Measured properties

formula & method & unit-cell volume [Å³] \\
\hline
CsCuS6 (P-1, Z = 4, diffraction) & experiment & 807.5 \\
LuRu2 (MgZn2 type (C14), P63/mmc, 12 atoms per cell) & experiment & 205.5 \\